C₁₂H₁₁N₃OS [P1̄, triclinic]; r2SCAN+rVV10; C 2p orbital occupancy per atom 2.7; normalized first moment of the occupied C 2p projected density of states about the VBM -5.18 eV; H 1s orbital occupancy per atom 0.7; normalized first moment of the occupied H 1s projected density of states about the VBM -6.18 eV; O 2p orbital occupancy per atom 4.6; normalized first moment of the occupied O 2p projected density of states about the VBM -3.74 eV
Sc₄SSe₃Te₂ [R3m, rhombohedral]; MS-PBEl; electron band mass 0.67 mₑ
Be2C [Fm-3m]; HSE06; volume per atom 6.7 A^3/atom; vs measured: volume 6.77 Å³/atom (diffraction)
Mg2TaWO6 [R3]; r2SCAN+U; max. atomic-sphere spin moment ms 1.47 Bohr magnetons
Sc2TcGe2 [P4/mbm]; r2SCAN; ρ 6.37 g cm⁻³; decomposition energy (negative if stable) -18 meV/atom; energy of cohesion 5.18 eV per atom; electronic DOS g(EF) 0.45 per eV per atom
AlGaAs₂ (110)–LaOs₂ interface; r2SCAN with HSE06 band edges (remark: this method failed its lab check); n-SBH 1.02 eV; p-SBH 0.72 eV
ZnAl₂VO₆ [C2/c, monoclinic]; r2SCAN+U; magnetic moment 0.10 μ_B/atom
BaCaZn₃ [Cmcm, orthorhombic]; r2SCAN; Fermi-level DOS projected onto Ba 5d orbitals (per eV per Ba atom) 1.31; Fermi-level DOS projected onto Ca 3d orbitals (per eV per Ca atom) 0.72; Fermi-level DOS projected onto Zn 3d orbitals (per eV per Zn atom) 0.006
Rb₄Ag₂BiSb [Amm2, orthorhombic]; r2SCAN+rVV10 shifted to the HSE06 gap; calculated blueshift of the absorption onset from the bandgap 0.50 eV; E_onset (direct absorption, α = 10/μm) 2.28 eV; α_dir(589 nm) 1.0 per μm; maximum theoretical PV efficiency for a 0.5-micrometer-thick absorber (direct absorption only) 18.1 %
Ca3TeO6 [R-3]; r2SCAN (remark: without LO-TO splitting); highest phonon wavenumber at q = 0 (without LO–TO splitting) 733 cm⁻¹
K₂SrVB₅O₁₂ [P2₁, monoclinic]; r2SCAN; stiffness matrix element C11 126 GPa; stiffness matrix element C12 25.6 GPa; stiffness matrix element C13 39.7 GPa; stiffness matrix element C22 56.4 GPa; stiffness matrix element C23 35.2 GPa; stiffness matrix element C33 110 GPa
MgCd4S5 [I-4m2]; PBEsol; low-frequency dielectric constant 9.0
Ti2PtPd [Cmmm]; SCAN; average DOS within approximately ±0.2 eV of the Fermi level 1.063 states/eV per atom; average electron speed at the Fermi level 3.769 10⁵ m/s
YAlO₃ [Pnma, orthorhombic], under biaxial strain of -0.8% in the (001) plane; PBEsol; low-frequency dielectric constant 16.9; vs measured: unstrained YAlO3 (Pnma): static permittivity 16 (298 K)
Mg₅Zn₂ [C2/c, monoclinic]; r2SCAN; L* 93; CIE 1976 a* coordinate 0.00; colour coordinate b* 0.00; C*ab 0.00
Y2Ni3Cu [P63/mmc]; r2SCAN; ε2^inter(0.5 eV) 68; ε2^inter(0.75 eV) 75; ε2^inter(1 eV) 41; ε2^inter(1.25 eV) 32; ε2^inter(1.5 eV) 32; ε2^inter(2 eV) 25
La₄In₅Se₁₃ [Pbam, orthorhombic]; r2SCAN; ρ 5.988 g cm⁻³; mean nearest-neighbour distance 2.765 angstrom; a-axis lattice constant 12.58 angstrom; lattice parameter b 22.75 angstrom; length of lattice vector c 4.178 angstrom; average distance from the Se site to the atoms in its nearest-neighbour shell 2.921 angstrom
CoPdP [P4/nmm, tetragonal]; r2SCAN; energy below which phonons contribute half of the electrical resistivity at 77 K 13 meV
CoVO₃ [P1̄, triclinic]; r2SCAN+U; bandgap pressure coefficient αP -9.9 meV/GPa; calculated dE_g/d ln V 1.81 eV; calculated change in the smallest direct energy gap per unit volumetric strain 2.03 eV; d ln μ/d ln V of the magnetic moment μ 0.20; K 183 GPa
Ag₉GaAl₂ [P4/mmm, tetragonal]; r2SCAN; mean Bader atomic volume of silver 17.9 Å3; mean Bader atomic volume of gallium 15.6 Å3; mean Bader atomic volume of aluminum 11.9 Å3
Mg₃ZnO₄ [P6̄m2, hexagonal], under uniaxial strain of +3% in the [112̄0] direction; PET-OMAD-S (machine-learned potential); volume per atom 11.2 A^3/atom
TaTi₂Ni₆Al₃ [Immm, orthorhombic]; PBEsol; longitudinal wave speed cL in a polycrystal 5.830 km s⁻¹; aggregate shear-wave velocity VS 2.722 km s⁻¹; Debye temperature ΘD from the average sound velocity 392.2 K
CaLaPdSn₂ [C2/m, monoclinic]; r2SCAN; shortest Pd–Sn distance 2.70 angstrom; shortest La–Pd distance 3.26 angstrom; shortest Ca–Sn distance 3.31 angstrom
Fm-3m Ni(110) on P6/mmm Li3N(10-10); r2SCAN+rVV10 (remark: this method failed a lab check: work of separation); work of separation (WoS) 2.01 J/m2
cubic EuTiO₃; r2SCAN; stiffness matrix element C11 365 GPa; stiffness matrix element C12 111 GPa; stiffness matrix element C44 107 GPa; vs measured: C11 307.2 GPa (cubic perovskite, single crystal, 288 K, resonant ultrasound spectroscopy), C12 107.1 GPa (at 288 K, by resonant ultrasound spectroscopy, on a single crystal), C44 116.3 GPa (cubic perovskite, single crystal, 288 K, resonant ultrasound spectroscopy)
ScNbAs₂ [R3m, rhombohedral]; r2SCAN; As 4p orbital occupancy per atom 3.8; centre of gravity of the occupied As 4p states with respect to the Fermi energy -3.81 eV
SnHPO₃ [Cc, monoclinic]; r2SCAN and r2SCAN+rVV10 (remark: signs depend on the cell's orientation); Pockels tensor component r23 -1.66 pm/V; Pockels tensor component r21 -1.07 pm/V; Pockels tensor component r62 0.45 pm/V; Pockels tensor component r42 0.43 pm/V
Zr₅B₄ [R3̄m, rhombohedral]; r2SCAN; ρ 6.26 g cm⁻³; decomposition energy (negative if stable) 22 meV/atom; energy of cohesion 6.60 eV per atom; electronic DOS g(EF) 0.42 per eV per atom
C₄H₁₂Cl₉NW₃ [P3̄m1, trigonal]; r2SCAN+rVV10; mean Bader charge on nitrogen atoms -1.05 e; mean Bader charge on hydrogen atoms 0.08 e; mean Bader charge on tungsten atoms 1.39 e; mean Bader charge on carbon atoms 0.24 e; mean Bader charge on chlorine atoms -0.56 e
Fr₂Ti₂O₅ [C2/m, monoclinic]; r2SCAN+U; vibrational Helmholtz energy A_vib at 50 K 57 meV/atom; vibrational Helmholtz energy A_vib at 100 K 53 meV/atom; vibrational Helmholtz energy A_vib at 200 K 37 meV/atom; vibrational Helmholtz energy A_vib at 298 K 13 meV/atom; vibrational Helmholtz energy A_vib at 600 K -99 meV/atom; vibrational Helmholtz energy A_vib at 1000 K -304 meV/atom
FrCmSe₂ [R3̄m, rhombohedral]; r2SCAN+rVV10; splitting between the top valence band and the next same-spin band 0.01 eV
Cr₃Sn₂Se₈ [C2/m, monoclinic], temp. 300 K; r2SCAN (remark: metallic, and in good metals electrons carry most of the heat; the lattice part leaves out scattering by electrons, so may be too high); phonon thermal conductivity (κph) 2.2 W/m·K; isotopically pure κph 2.2 W/m·K; κ_lat (grain size 100 nm) 1.5 W/m·K; thermal diffusivity of the lattice 1.3 mm²/s; volumetric specific heat at constant volume 1.66 MJ/(m³ K); heat-capacity-weighted anharmonic linewidth (% of frequency) 2.0